First-principles data

| compound | space group | method | remark | result | lab value |
|---|---|---|---|---|---|
| Ni4Al | I4/m | r2SCAN | - | log-log slope of magnetic moment versus volume 1.90; bulk modulus −V(∂P/∂V) 201 GPa | - |
| Rh6Ni2V | C2/m | r2SCAN | - | log-log slope of magnetic moment versus volume 9.11; bulk modulus −V(∂P/∂V) 247 GPa | - |
| Rh2CoSc6 | Fmmm | r2SCAN | - | log-log slope of magnetic moment versus volume -0.99; bulk modulus −V(∂P/∂V) 70.0 GPa | - |
| half-Heusler CoNbSb | - | r2SCAN | - | log-log slope of magnetic moment versus volume 0.73; bulk modulus −V(∂P/∂V) 166 GPa | - |
| AlRu3Ta2 | P4/mmm | r2SCAN | - | log-log slope of magnetic moment versus volume 6.98; bulk modulus −V(∂P/∂V) 247 GPa | - |
| Al3CoY2 | P63/mmc | r2SCAN | - | log-log slope of magnetic moment versus volume 2.20; bulk modulus −V(∂P/∂V) 86.9 GPa | - |
| V2Cr2GaSe8 | Imm2 | r2SCAN | - | log-log slope of magnetic moment versus volume 0.38; bulk modulus −V(∂P/∂V) 59.2 GPa | - |
| Ni3Fe4 | P6/mmm | r2SCAN | - | log-log slope of magnetic moment versus volume 0.40 | - |
| Ni8MgCa3 | R3m | r2SCAN | - | log-log slope of magnetic moment versus volume 2.72; bulk modulus −V(∂P/∂V) 107 GPa | - |
| ZnCuLa2O6 | R-3 | r2SCAN | - | log-log slope of magnetic moment versus volume 0.06; bulk modulus −V(∂P/∂V) 167 GPa | - |
| Pt2IrNi9 | P4/mmm | r2SCAN | - | log-log slope of magnetic moment versus volume 0.89; bulk modulus −V(∂P/∂V) 230 GPa | - |
| Nb7Te12 | C2/m | r²SCAN+rVV10 | - | log-log slope of magnetic moment versus volume 2.25; bulk modulus −V(∂P/∂V) 45.9 GPa | - |
| SnSc8 | I4/mmm | r2SCAN | - | log-log slope of magnetic moment versus volume 1.01; bulk modulus −V(∂P/∂V) 61.3 GPa | - |
| Ni4MoTi5 | P4/mmm | r2SCAN | - | log-log slope of magnetic moment versus volume 2.48; bulk modulus −V(∂P/∂V) 167 GPa | - |
| hexagonal close-packed thulium | - | r2SCAN | 4f moments left out | log-log slope of magnetic moment versus volume 0.49; bulk modulus −V(∂P/∂V) 45.3 GPa | bulk modulus 44.5 GPa (CRC handbook value) |
| tau-Co21Mo2B6 | - | r2SCAN | - | log-log slope of magnetic moment versus volume 1.54; bulk modulus −V(∂P/∂V) 252 GPa | - |
| Co2NiAl3 | P4/mmm | r2SCAN | - | log-log slope of magnetic moment versus volume 2.49; bulk modulus −V(∂P/∂V) 176 GPa | - |
| MnAl2(PO4)2(OH)2·8H2O | P-1 | r²SCAN+U | - | log-log slope of magnetic moment versus volume 0.00; bulk modulus −V(∂P/∂V) 56.5 GPa | - |
| Zn2NiTi2 | P4/nmm | r2SCAN | - | log-log slope of magnetic moment versus volume 1.07; bulk modulus −V(∂P/∂V) 129 GPa | - |
| CrTi4Sb2 | I4/mcm | r2SCAN | - | log-log slope of magnetic moment versus volume 15.8; bulk modulus −V(∂P/∂V) 77.8 GPa | - |
| ZnPdY6 | I4/mmm | r2SCAN | - | log-log slope of magnetic moment versus volume -0.13; bulk modulus −V(∂P/∂V) 51.2 GPa | - |
| ZnCu3Zr2 | P63/mmc | r2SCAN | - | log-log slope of magnetic moment versus volume 3.00; bulk modulus −V(∂P/∂V) 119 GPa | - |
| Tb6Br7 | C2/m | r²SCAN+rVV10 | 4f moments left out | log-log slope of magnetic moment versus volume 0.54; bulk modulus −V(∂P/∂V) 30.9 GPa | - |
| Ru3VTi2 | P4/mmm | r2SCAN | - | log-log slope of magnetic moment versus volume 4.42; bulk modulus −V(∂P/∂V) 235 GPa | - |